## Zn16AuSi15O48 (P1, triclinic)
HSE06 results
calculated band gap: 1.84 eV

## Sr2MoOS3 (Cmcm, orthorhombic)
r2SCAN results
calculated band gap: 0.22 eV

## B-niobium(V) oxide
HSE06 results
calculated band gap: 4.11 eV
experimental value: Nb2O5 (Pbam): band gap = 3.35 eV (powder, diffuse reflectance)

## Cd4Mg2STe5 (P3m1, trigonal)
HSE06 results
calculated band gap: 1.70 eV

## K3InU3S8 (R-3m)
HSE06 results
calculated band gap: 0.00 eV

## Sr2Mn3Bi2O2 (I4/mmm), spins ferromagnetic
r2SCAN results
calculated band gap: 0.00 eV

## Re4S5Se3 (P3m1, trigonal)
EV93 results
calculated band gap: 0.00 eV

## Hg2CdTe2Se (Cmc21, orthorhombic)
HSE06+D3 results
calculated band gap: 0.56 eV

## KLiBe2Sb2 (P-3m1, trigonal)
HSE12s results
calculated band gap: 1.49 eV

## Ra3Ga2O6 (I4/mmm, tetragonal)
r2SCAN results
calculated band gap: 1.08 eV

## La5Ag4Cd (P4/mmm, tetragonal), +2% equibiaxial strain in (001)
HSE06 results
calculated band gap: 0.00 eV

## RhAsO4 (Cmmm)
HSE06 results
calculated band gap: 0.73 eV

## NaAuThTe3 (Cmcm, orthorhombic)
HSE06 results
calculated band gap: 1.35 eV

## Zr4Pt2NiPd (Pm, monoclinic), -0.8% equibiaxial strain in (001)
HSE06 results
calculated band gap: 0.00 eV

## cotunnite (PbCl2) (Pnma)
HSE06+D3 results
calculated band gap: 4.81 eV
experimental value: band gap = 4.86 eV (probably a direct gap, at an unstated temperature, from optical spectra, on microcrystals embedded in NaCl)

## ZnMoN2 (P63mc), +1% biaxial strain in the (10-10) plane
r2SCAN results
calculated band gap: 0.00 eV

## In2AlAs3 (Cm, monoclinic)
optPBE-vdW results
calculated band gap: 0.00 eV

## Be2V2O7 (C2/c, monoclinic)
HSE06 results
calculated band gap: 4.39 eV

## Na4SrAs2 (R-3m)
HSE06 results
calculated band gap: 1.09 eV

## Sc4SnTe3 (Pm-3m, cubic), lattice parameters set to Sc4GeTe3 values
HSE06 results
calculated band gap: 0.00 eV

## BaAgScSe3 (Cmcm, orthorhombic)
HSE06 results
calculated band gap: 1.70 eV

## FrGdZnTe3 (Cmcm, orthorhombic)
HSE06 results
calculated band gap: 2.11 eV

## KTlGeSe3 (C2/m, monoclinic)
HSE06 results
calculated band gap: 1.89 eV

## cubic perovskite TlNiF3 (Pm-3m)
r2SCAN results
remark: not the ground state
calculated band gap: 2.26 eV

## K2NaZnH5 (I4/mcm, tetragonal)
HSE06 results
calculated band gap: 4.04 eV

## Al4P3As (R3m, rhombohedral), lattice parameters set to Ga4P3As values
HSE06 results
calculated band gap: 1.99 eV

## GeTiSe3 (R-3)
HSE06+D3(BJ) results
remark: doubtful: a missing or small moment may come from starting with too little spin, or none
calculated band gap: 0.00 eV

## CsClF2 (Pnnm, orthorhombic)
HSE06 results
calculated band gap: 5.74 eV

## orthorhombic silicon diselenide
HSE06 results
calculated band gap: 3.25 eV
experimental value: SiSe2 (phase not stated): band gap = 2.4 eV

## MnGe2 (I4/mcm, tetragonal)
r2SCAN results
calculated band gap: 0.00 eV

## Pd3VTe4 (P-43m)
HSE06 results
calculated band gap: 0.00 eV

## FrAm2Cl8 (C2/m)
HSE06 results
calculated band gap: 0.00 eV